Calculated properties

| compound | symmetry | case | theory | remark | result | experiment |
|---|---|---|---|---|---|---|
| Sr2PdS3 | Immm | - | DFT (PBEsol) | - | mean density of states in a window of roughly ±0.2 eV centred on EF 0.382 states/eV per atom | - |
| Rb2Li2SiO4 | P-1 | - | an optimally tuned hybrid (PBE-based, with a spin-orbit correction) | - | calculated difference between the minimum direct gap and the fundamental gap with the optimally tuned hybrid functional 0.09 eV | - |
| orthorhombic LiSn2Se3 | Immm, #71 | - | r2SCAN with the coupling to phonons | - | r2SCAN Sommerfeld coefficient 13.70 mJ/(mol K²) | - |
| TiCu2Al | P4mm | - | r2SCAN meta-GGA | - | volume 13.6 Å^3/atom | TiCu2Al (Fm-3m): volume 13.66 Å³/atom (diffraction) |
| tetragonal LiMnTe2 | I-42d, #122 | double counting: fixed, kelvin: 600 | PBEsol+DMFT at 600 K with a fixed double counting | - | magnetic-ion share of the DMFT DOS at the gap edge where that share is smaller (0 if gapless or if a wide band sets the gap) 0.0 % | - |
| ScCoGe | Pnma | - | r2SCAN meta-GGA | - | theoretical density 6.45 g/cm^3 | - |
| RhZnGa2 | P42/mnm | - | r2SCAN meta-GGA | - | magnetization M 0.00 Bohr magnetons per atom | - |
| tetragonal Ta2Mo2CN | I-4m2, #119 | - | WC | - | mean density of states in a window of roughly ±0.2 eV centred on EF 0.451 states/eV per atom | - |
| monoclinic LiTlF2 | C2/c, #15 | - | DFT (PBE) | - | calculated Eg (direct) 3.82 eV | - |
| rock-salt ZrC | Fm-3m | - | DFT (PBE) | - | mean density of states in a window of roughly ±0.2 eV centred on EF 0.154 states/eV per atom; average vF 5.622 10⁵ m/s; VRH shear modulus G 163.4 GPa; polycrystalline Young's modulus (Hill) 394.0 GPa; C11 461.9 GPa; C12 103.2 GPa | shear modulus 170 GPa (cubic, polycrystal, 293 K), Young's modulus 395 GPa (298 K), C11 470 GPa (roughly, at room temperature, from phonon dispersion curves), C12 98.7 GPa (rock salt, single crystal) |
| monoclinic Cu2Si3P5 | C2, #5 | - | PBEsol, quasi-harmonic to first order | - | orientationally averaged linear TEC α at T = 300 K (GGA-PBEsol) 4.7 ppm/°C; average linear thermal expansion coefficient from 300 to 1000 K calculated with PBEsol 6.0 ppm/°C; average Grüneisen parameter at 300 K (PBEsol) 0.71; isochoric thermal pressure coefficient at 300 K calculated with the PBEsol functional 1.41 MPa/K | - |
| hexagonal CaCdPb(10-10) surface | P-62m, #189 | 6.7 Å slab | DFT (PBEsol) | - | calculated bandgap 0.00 eV | - |
| InSbSTe2 | R3m | - | MS2 | doubtful: it includes the strain energy of another functional's geometry | ΔEf -0.19 eV per atom | - |
| B1 lanthanum monophosphide | - | - | DFT (PBEsol) | - | lattice parameter along the a axis 5.977 Å; theoretical density 5.285 g/cm^3; average distance from each atom to its closest neighbor 2.988 Å; minimum distance from P to its nearest neighbors 2.988 Å; longest P bond length in the first coordination shell 2.988 Å | a = 6.01 Å (rock-salt), density 5.22 g/cm³ |
| tetragonal BaTe6 | P4/mmm, #123 | - | r2SCAN+rVV10, from the optical spectrum | - | free-carrier plasma frequency ωp 7.45 eV | - |
| hexagonal Au3GaSb2 | P-62m, #189 | - | r2SCAN+rVV10 | - | theoretical density 11.45 g/cm^3; decomposition energy (negative if stable) 74 meV atom⁻¹; cohesive energy 3.37 eV per atom; density of states at the Fermi level 0.33 per eV per atom | - |
| rhombohedral RbTbTe2 | R-3m, #166 | - | DFT (PBE) | 4f levels left out | calculated Eg (direct) 2.17 eV | - |
| ScUO3 | Imma | - | r2SCAN meta-GGA | - | theoretical density 8.35 g/cm^3; decomposition energy (negative if stable) 111 meV atom⁻¹; cohesive energy 7.07 eV per atom | - |
| SrAuF | P4/nmm | - | HSEsol | - | calculated bandgap 0.61 eV | - |
| monoclinic RuNiGeSi | P21, #4 | Au incorporated on the Ru sublattice (Au_Ru), 25% Au doping | DFT (PBEsol) | - | calculated electronic gap between occupied and empty levels 0.000 eV | - |
| orthorhombic CH2N2 | Fdd2, #43 | - | HSE06 hybrid DFT | - | calculated Eg (direct) 7.01 eV | - |
| trigonal CsLiWO4 (lithium cesium tungstate) | P31c, #159 | - | r2SCAN meta-GGA | - | calculated bandgap 5.44 eV | - |
| tetragonal TaNbN | P4/nmm, #129 | - | DFT (PBEsol) | - | lowest optical-branch frequency at the BZ center (negative for an imaginary mode) 99.96 cm⁻¹; phonon-limited basal-plane resistivity at 300 K 19.19 μΩ·cm; phonon-limited electrical resistivity ρc at 300 K 79.15 μΩ·cm; dimensionless electron–phonon coupling λel-ph 0.618; electronic mean free path ℓ at 300 K 3.982 nm | - |
| monoclinic Na2O2·2H2O | C2/m, #12 | - | r2SCAN+rVV10 | - | compression modulus 45 GPa | - |